Simulation summary

## PmLuSe3 (Cmcm)
r2SCAN+rVV10 results
remark: 4f levels left out
E_hull: 0.0 meV atom⁻¹
density: 7.26 g/cm3

## tetragonal Al3AgSr2Ge4 (P-4m2)
DFT (r2SCAN) results
n(Ag 4d) per atom summed over filled states: 9.8
DOS-weighted average of E − EF over occupied Ag 4d states: -5.27 eV
n(Al 3p) per atom summed over filled states: 2.1
DOS-weighted average of E − EF over occupied Al 3p states: -4.59 eV
n(Ge 4s) per atom summed over filled states: 1.4
DOS-weighted average of E − EF over occupied Ge 4s states: -8.82 eV

## monoclinic Sc2BaF8 (C2/m)
r2SCAN shifted to the HSE06 gap results
lowest photon energy with direct absorption coefficient α_dir ≥ 1 μm⁻¹: 8.23 eV
calculated absorption onset energy minus bandgap: 0.20 eV
lowest photon energy with direct absorption coefficient α_dir ≥ 10 μm⁻¹: 8.69 eV
direct-transition absorption coefficient α(589 nm): 0.00 per μm
photovoltaic efficiency limit of a 0.5 μm film from direct optical transitions: 0.0 %

## RbCu2VS4 (Ama2), S vacancy, site 4b at 0.25 0.3 0.51
r2SCAN with HSE06 band edges results
remark: further charges may be stable
zero-phonon line for hole capture in charge state 0: 1.17 eV
Franck-Condon shift dFC for capture of a hole by a center of charge 0: 0.42 eV
avg. phonon energy (h⁺ capture at q = 0): 19 meV
lower bound on the electron–phonon coupling strength (Huang–Rhys S) for hole capture at defect charge 0: 22.5
classical barrier for nonradiative hole capture in charge state 0: 0.34 eV
luminescence band maximum for radiative capture of a hole by the defect with charge 0: 0.75 eV

## tetragonal MnNiZnO4 (P4122)
r2SCAN+U shifted to the HSE06 gap results
zero-frequency electronic refractive index: 2.31
ε∞: 5.32
refractive index at a wavelength of 589 nm: 2.45
Δn(λ → ∞): 0.034
optical anisotropy Δn (589 nm): 0.049
lowest photon energy with direct absorption coefficient α_dir ≥ 1 μm⁻¹: 3.11 eV

## rhombohedral SnTlF6 (R-3)
DFT (r2SCAN) results
E_form: -2.4 eV/atom

## orthorhombic WHfBaO6 (Pnnm)
DFT (r2SCAN) results
V/N: 14 A^3/atom

## orthorhombic NiMnAs (Pnma), (111) facet
DFT (r2SCAN) results
vacuum work function: 4.5 eV

## tetragonal CuLi3Te2 (P-4m2)
r2SCAN+rVV10 results
rigidity modulus: 22 GPa
tensile modulus: 56 GPa

## orthorhombic Cd4PbSe5 (Imm2)
DFT (r2SCAN) results
conduction-band effective mass: 0.65 m_e

## cubic RhNiLa2 (Fm-3m)
DFT (r2SCAN) results
ε2^inter(0.5 eV): 3.8
ε2^inter(0.75 eV): 24
ε2^inter(1 eV): 29
ε2^inter(1.25 eV): 26
ε2^inter(1.5 eV): 23
ε2^inter(2 eV): 22

## cubic Rh2Ho (Fd-3m)
MACE-MPA-0 (a learned potential that was trained on PBE), at its own relaxed structure and not DFT's results
V/N: 18 A^3/atom
observed: volume 17.06 Å³/atom (diffraction)